[DFT-r2SCAN] Fe₃Ti₂Sb₂ (R3m, rhombohedral), calculated at 600 K: frequency ω at which the normalized cumulative κ_L reaches 50% = 79 1/cm, frequency ω at which the normalized cumulative κ_L reaches 90% = 189 1/cm
[r2SCAN+U] V₂MgBa₂Si₄O₁₄ (P1, triclinic): magnetic moment = 0.17 μB/atom
[DFT-r2SCAN] α′-Ga₂S₃ (Cc, monoclinic), (001) in-plane biaxial strain of +2.4%, no out-of-plane cell relaxation: wavenumber of the lowest-lying optical phonon at the Brillouin zone centre (negative if imaginary) = 74.50 1/cm, ε_∞ (isotropic average) = 5.307, long-wavelength refractive index n_∞ averaged over polarisation directions = 2.304; vs measured: unstrained Ga2S3 (γ, F-43m): electronic permittivity = 5.8 (298 K, infrared reflectivity)
[r2SCAN+rVV10] tetragonal TiAl(001) on top of cubic In₂O₃(110) (remark: this method failed a lab check: work of separation): work of separation = 4.63 J/m²
[MACE-MPA-0 (machine-learned potential)] LuZr3N4 (Pm-3m): E_form = -1.81 eV atom⁻¹
[DFT-r2SCAN] Ni₂Fe₃Mn₃Zr₄ (P6̄m2, hexagonal): mean atomic volume = 15.4 Å³ per atom
[DFT-r2SCAN] Ba2BiSb2 (Immm): density of states N(E) averaged over approximately E_F ± 0.2 eV = 0.401 states/eV per atom
[BEEF-vdW] Nb₂Rb₃AsSe₁₁ (Cc, monoclinic): mean atomic volume = 32.3 Å³ per atom; vs measured: volume = 29.12 Å³/atom (diffraction)
[DFT-HSE06] Bi₂SrTe₄ (R3̄m, rhombohedral): computed 1L band gap = 1.71 eV
[DFT-r2SCAN] PdMn₄V₅ (P4/mmm, tetragonal): absorptive part of the interband relative permittivity at 0.5 eV = 77, absorptive part of the interband relative permittivity at 0.75 eV = 36, absorptive part of the interband relative permittivity at 1 eV = 25, absorptive part of the interband relative permittivity at 1.25 eV = 22, absorptive part of the interband relative permittivity at 1.5 eV = 20, absorptive part of the interband relative permittivity at 2 eV = 19
[DFT-HSE06] PbHf₂C MAX phase, -0.75% (0001) biaxial strain: density of states N(E) averaged over approximately E_F ± 0.2 eV = 0.327 states/eV per atom, energy relative to the unstrained structure = 2.017 meV atom⁻¹, mean in-plane stress σ_∥ (positive = tensile) = -2.449 GPa
[SCAN+rVV10] CsRbBr2 (P4/mmm): mean atomic volume = 36.4 Å³ per atom
[DFT-r2SCAN] Pt (P6₃/mmc, hexagonal): reflectance at 450 nm = 69 %, reflectance at 550 nm = 75 %, reflectance at 633 nm = 79 %, reflectance at 650 nm = 79 %
[DFT-r2SCAN] Au₄Sr₃Si₂ (C2/m, monoclinic): real part of the relative permittivity at 633 nm = -4.0, imaginary part of the relative permittivity at 633 nm = 13
[r2SCAN with HSE06 band edges] SmOF (R3̄m, rhombohedral), sulfur atom occupying a fluorine lattice site, growth conditions giving the lowest defect formation energy (remark: further charges may be stable): formation energy in the +3 charge state with the Fermi level at the valence band maximum = -1.97 eV, formation energy in the +2 charge state with the Fermi level at the valence band maximum = -0.16 eV, formation energy in the +1 charge state with the Fermi level at the valence band maximum = 1.01 eV, formation energy in the 0 charge state with the Fermi level at the valence band maximum = 3.68 eV, formation energy in the -1 charge state with the Fermi level at the valence band maximum = 5.67 eV
[r2SCAN+rVV10] Ag2InSiTe4 (Fmm2): reflectance at 450 nm = 31 %, reflectance at 550 nm = 27 %, reflectance at 633 nm = 26 %, reflectance at 650 nm = 26 %